Computed values

| Formula | Symmetry | Case | observed | Theory | Remark | Result |
|---|---|---|---|---|---|---|
| NiAu2Bi4 | R-3m | - | - | r2SCAN+rVV10 | - | volume 24.8 Å^3/atom |
| Sn(100) on YF3(111) (β-YF3 structure) | - | - | - | r2SCAN+rVV10 | this method failed a lab check: a work of adhesion's change between two substrates | work of separation 0.320 J/m2; Wad (capped at 2γ_metal) 0.319 J/m2; θc 118 degrees |
| Mg2Rh2Si | P4/mbm | - | - | r2SCAN | - | imaginary dielectric function ε2 (interband only) at 3 eV 15; imaginary dielectric function ε2 (interband only) at 5 eV 7.8 |
| Er3NiGaS7 | P63 | - | - | r2SCAN and HSE06 | - | elastic tensor component C11 120 GPa; elastic tensor component C12 37.9 GPa; elastic tensor component C13 47.7 GPa; elastic tensor component C33 123 GPa; elastic tensor component C44 42.1 GPa |
| Rb2PoBr6 | I4/m | - | - | r2SCAN | - | volume 36.8 Å^3/atom |
| GaMoO4F | P4/nmm | at 4 GPa | - | SevenNet-0 (machine-learned potential) | - | volume 13.2 Å^3/atom |
| ordered MoTe0.5SeS0.5 | P3m1 | holes in the valence band | - | r2SCAN+SOC | The undoped crystal's own electrons and holes change the coefficient by 10 μV/K or more up to 10²⁰ per cm³ at 300 K, up to 10²⁰ at 600 K and up to 10²¹ at 900 K, and the second set's often at heavier doping and lower temperature too. Those values hang on the overlap, and on giving electrons and holes the same relaxation time. r2SCAN can close a real gap. HSE06 gives these bands no gap | thermoelectric power (TEP) at 600 K with doping of 1e+20 per cubic centimetre 42 uV/K; thermoelectric power (TEP) at 600 K with doping of 1e+21 per cubic centimetre 45 uV/K |
| fluorite-type AuGa2 | - | - | - | r2SCAN | - | energy difference (rutile type minus reference structure) 171 meV/atom |
| ZrCrGe | Pnma | - | - | r2SCAN | - | electron occupation of the 4d subshell per zirconium atom 3.1; centroid of the occupied Zr 4d PDOS (EF = 0) -1.99 eV; electron occupation of the 3d subshell per chromium atom 5.0; centroid of the occupied Cr 3d PDOS (EF = 0) -1.93 eV; electron occupation of the 4s subshell per germanium atom 1.3; centroid of the occupied Ge 4s PDOS (EF = 0) -9.21 eV |
| MgGeN2 | I-42d | - | - | r2SCAN | - | largest principal value of the r2SCAN BTE lattice thermal conductivity tensor at 300 K 70.88 W m⁻¹ K⁻¹ |
| Cs4CeTh3S8 | R-3m | - | - | r2SCAN+rVV10 | - | spontaneous magnetization 0.037 T; spin polarisation P(EF) 22 % |
| Rh9Ir2Zn | P4/mmm | - | - | r2SCAN | - | volume 13.8 Å^3/atom |
| orthorhombic TiGe2 (111) covered by orthorhombic ZrPtGe (100) | - | - | - | r2SCAN+rVV10 | - | work of separation 3.13 J/m2; shortest interfacial contact distance 2.46 Å; CPD -0.933 eV |
| La3Te4 | R-3m | - | - | optPBE-vdW | - | density of states within about 0.2 eV of the Fermi energy 0.418 states/eV per atom |
| Ce2Si7 | Cmmm | - | - | r2SCAN | - | Ce 5d projected DOS at the Fermi level (states/eV per Ce atom) 0.39; Ce 4f projected DOS at the Fermi level (states/eV per Ce atom) 1.82; Si 3p projected DOS at the Fermi level (states/eV per Si atom) 0.25 |
| YC2 | C2/c | - | - | PBEsol | - | ΘD (elastic) 451.3 K |
| TiMo2Si2C5 | P3m1 | - | - | LDA | - | volume 11.4 Å^3/atom |
| HfNiAl2 | Cmcm | - | - | r2SCAN | - | computed bandgap energy 0.00 eV |
| HfO2 | Pmn21 | - | HfO2 (P21/c): volume 11.53 Å³/atom (diffraction) | r2SCAN | - | volume 11.2 Å^3/atom |
| AcN | P63mc | - | - | r2SCAN | - | bulk elastic modulus 80 GPa |
| Ge/Ge0.46875Si0.53125 heterostructure grown on Ge(001) | - | - | - | HSE06+SOC | - | band offset CBM(Si0.53125Ge0.46875) − CBM(Ge) -0.373 eV; band offset VBM(Ge) − VBM(Si0.53125Ge0.46875) 0.304 eV; computed band gap of Ge 0.716 eV; computed band gap of Ge0.46875Si0.53125 0.646 eV |
| Sr2Rh4ZnGe3 | P-4m2 | - | - | r2SCAN | - | elastic tensor component C11 175 GPa; elastic tensor component C12 77.4 GPa; elastic tensor component C13 96.7 GPa; elastic tensor component C33 160 GPa; elastic tensor component C44 48.7 GPa; elastic tensor component C66 51.4 GPa |
| 3R-NbS2 | R3m | +1% [11-20] uniaxial strain | - | r2SCAN+D3(BJ) | - | average transverse strain -0.234 % |
| Zr4Ni3Pt | Pmm2 | - | - | r2SCAN | - | resistivity–mean free path product along the worst axis 22.0 ×10⁻¹⁶ Ω m² |
| hexagonal Fe3Ge | - | - | - | PBEsol | - | minority-spin electron-phonon coupling constant λ 0.47; λtr (minority spin) 0.46 |
| AsIF3 | Pc | - | - | r2SCAN+rVV10 | - | CIE L* 54; redness (a*) -3; CIE b* 6; metric chroma C*ab 7 |
| Sc4RhIn12 | Im-3m | - | - | r2SCAN | - | reflectance at 450 nm 60 %; reflectance at 550 nm 56 %; reflectance at 633 nm 57 %; reflectance at 650 nm 58 % |
| Gd2Ni3Si5 | Ibam | - | - | r2SCAN | - | ⟨q_Bader⟩(Gd) 1.53 e; ⟨q_Bader⟩(Ni) -0.77 e; ⟨q_Bader⟩(Si) -0.15 e |
| AcCoNi4 | Cmmm | - | - | r2SCAN | - | maximum local moment m_max 1.95 μB; spontaneous magnetization 0.43 T; unsigned degree of spin polarisation at EF 60 %; energy gain of the FM state over the most stable alternative spin configuration 68.1 meV per magnetic atom |
| BaGa4Ge3 | P4/mmm | - | - | r2SCAN | - | bulk resistivity at room temperature 17.8 μΩ cm |
| BaMg2GaSi | I4mm | - | - | r2SCAN | - | total e–ph coupling constant 0.26; relative contribution of the three lowest phonon branches to λ 30 %; superconducting Tc 0.00 K; Tc^aniso 0.00 K; phonon-enhanced Sommerfeld coefficient 4.5 mJ/(K² mol of formula units); total DOS at the Fermi level (both spins) 0.31 per eV per atom |
| NaCuThSe3 | Cmcm | - | - | r2SCAN+rVV10 | - | E_hull 2 meV/atom; cohesive energy 4.72 eV atom⁻¹; density ρ 6.21 g/cm3; formation energy per atom including spin-orbit coupling -1.434 eV atom⁻¹ |